HSE06 hybrid DFT run on Ti2MoAl5 in Pmm2 finished: V/N = 15.5 A^3/atom
DFT (PBEsol) run on KCuH2 in C2/m, monoclinic, [001] axis strained uniaxially by +1% finished: V/N = 15.6 A^3/atom
r2SCAN meta-GGA run on Ca2AuCu in Amm2 finished: V/N = 24.5 A^3/atom
r2SCAN meta-GGA run on LiCoSe2 in R-3m, rhombohedral finished: V/N = 16.8 A^3/atom
r2SCAN meta-GGA run on Sc5RhAg4 in P4/mmm finished: V/N = 19.2 A^3/atom
r2SCAN meta-GGA run on MgTi4S8 in R-3m, rhombohedral finished: V/N = 19.3 A^3/atom
HSE06 hybrid DFT run on ZnSiO3 in Amm2, orthorhombic finished: V/N = 13.1 A^3/atom; vs measured: ZnSiO3 (C2/c): volume 11.05 Å³/atom (diffraction)
BEEF-vdW run on C in R-3m finished: V/N = 9.7 A^3/atom; vs measured: C (Fd-3m): volume 5.67 Å³/atom (303 K, diffraction)
r2SCAN meta-GGA run on Cu11In9 in P2/m, monoclinic finished: V/N = 16.6 A^3/atom
r2SCAN+rVV10 run on RbTmSnI6 in P312, trigonal finished: V/N = 46.0 A^3/atom
r2SCAN+rVV10 run on C11H14Cl2N2Sn in P-1, triclinic finished: V/N = 10.8 A^3/atom
r2SCAN meta-GGA run on CeZn3 in Pnma, orthorhombic finished: V/N = 19.3 A^3/atom
r2SCAN meta-GGA run on Sc5Zr4Ag in P4/mmm finished: V/N = 23.0 A^3/atom
r2SCAN+D4+SOC run on phi-AgIn2, -1.5% equibiaxial strain in (110) finished: V/N = 21.9 A^3/atom; vs measured: unstrained AgIn2 (I4/mcm): volume 22.17 Å³/atom (diffraction)
r2SCAN+rVV10 run on GeClBr in C2/m, monoclinic finished: V/N = 28.9 A^3/atom
r2SCAN meta-GGA run on CaCuAsF in P4/nmm, tetragonal, [100] axis strained uniaxially by -0.5% finished: V/N = 16.3 A^3/atom